When UReCN (Pnma) is calculated with DFT-r2SCAN, the ρ_calc is 15.24 g/cm3, the decomposition energy (negative if stable) is 158 meV per atom, the E_coh is 7.00 eV per atom and the DOS at E_F is 0.56 per eV per atom.
We ran PET-OMAD-S (machine-learned potential) on D019 AlTi3 (at 4.5 gigapascals) and found that its compression modulus is 141 GPa. Experimentally, AlTi3 (P63/mmc) at ambient pressure has a bulk modulus of 113 GPa.
When triclinic Ga5AlB6O18 (P-1, triclinic) is calculated with DD-r2SCANH with spin-orbit coupling, the calculated VBM–CBM gap is 8.2 eV.
When reidite (ZrSiO4) (I4_1/a, tetragonal) is calculated with DFT-PBEsol (remark: without LO-TO splitting), the highest phonon wavenumber at q = 0 (without LO–TO splitting) is 875 cm⁻¹. As measured, ZrSiO4 (I41/a) has a highest zone-centre phonon of 887 cm⁻¹ (298 K, Raman).
We ran DFT-r2SCAN on tetragonal AlGa2NAs2 (I-4m2, tetragonal) and found that its V/N is 19 Å^3/atom.
When hexagonal Mo2CGe (P-6m2, hexagonal) is calculated with SevenNet-l3i5 (machine-learned potential), the ΔH_f is -0.1 eV per atom.
We ran DFT (LDA) on trigonal PtBi2TeSe4 (P3m1, trigonal) (compare: mixture) and found that its calculated E_g (LDA) is 0.00 eV.
We ran DFT-r2SCAN on cubic BiK3 (Fm-3m, cubic) and found that its ρ_calc is 3.40 g/cm3, its decomposition energy (negative if stable) is 13 meV per atom and its E_coh is 1.71 eV per atom. In the lab, BiK3 (hexagonal, P63/mmc) shows a density of 2.98 g/cm³ (calculated density).
When tetragonal SnPtRh2 (P4/mmm, tetragonal) is calculated with DFT-r2SCAN, the ρ_calc is 13.95 g/cm3, the E_coh is 5.29 eV per atom and the DOS at E_F is 0.73 per eV per atom.
We ran DFT-r2SCAN on monoclinic Mn3HoN3 (Cm, monoclinic) (remark: 4f levels left out) and found that its calculated VBM–CBM gap is 0.0 eV.
When a neutral gallium-on-arsenic antisite defect (site 2 of 2) in monoclinic Ga3P2As (Cm, monoclinic) (cell size N_atoms = 36) is calculated with DFT-r2SCAN, the avg. 1NN radial relaxation around the defect (+ outward, − inward) is 0.006 angstrom and the largest host-atom relaxation distance is 0.099 angstrom.
When orthorhombic CrAgK3O5 (Cmcm, orthorhombic) is calculated with r2SCAN+U, the magnetic moment per atom is 0.0 μB/atom.
When cubic Co2N (Fd-3m, cubic) is calculated with DFT-r2SCAN, the magnetic moment per atom is 0.0 μB/atom.
We ran GW (G0W0@LDA) on LiO3Br (R3m) and found that its calculated VBM–CBM gap is 6.4 eV.
We ran AMSET in r2SCAN with spin-orbit coupling on B3 BeTe (temperature: 300, carriers: holes, doping: 19) and found that its thermoelectric power from AMSET for 10¹⁹ holes/cm³ at room temperature is 249 μV K⁻¹.
We ran r2SCAN+rVV10 on triclinic Cr3O7Se2F5 (P1, triclinic) and found that its maximum local magnetic moment is 2.31 μB, its magnetic polarization J is 0.00 T and its energy of the lowest non-ferromagnetic order relative to the ferromagnetic state is -1 meV per magnetic atom.
When rhombohedral FeNiO3 (R3, rhombohedral) is calculated with DFT-r2SCAN, the ρ_calc is 5.70 g/cm3 and the E_coh is 4.89 eV per atom.
We ran DFT (LDA) on cubic ZnS and found that its compression modulus is 87 GPa. In experiments on it, the bulk modulus is 77 GPa (zincblende, low-temperature limit).
When La4CuO7 (C2/m) is calculated with DFT-r2SCAN, the V/N is 15 Å^3/atom.
We ran DFT-PBEsol on H-phase AlTi2C (biaxial ε_∥ = +1.5%, (0001) plane) and found that its V/N is 14 Å^3/atom.
We ran DFT-PBEsol on MAX-phase Ti2CGe (-0.75% [0001] uniaxial strain) and found that its basal-plane ρ_e-ph at room temperature is 14.94 μΩ cm, its c-axis ρ_e-ph at room temperature is 19.09 μΩ cm, its electron-phonon coupling strength λ is 0.326 and its conduction-electron mean free path at room temperature is 8.706 nm. In experiments on unstrained Ti2CGe (211 MAX phase, P63/mmc), the resistivity is 30 μΩ cm (300 K).
When triclinic Li3B2O4F (P-1, triclinic) is calculated with DFT-HSE06, the calculated smallest direct band-gap energy E_g,dir is 7.46 eV.
When KNa2AgO2 (Pnnm) is calculated with DFT-r2SCAN, the magnetic moment per atom is 0.0 μB/atom.
We ran DFT-PBEsol on rhombohedral ScSmRb2Te4 (R-3m, rhombohedral) (remark: 4f moments left out) and found that its magnetic moment per atom is 0.0 μB/atom.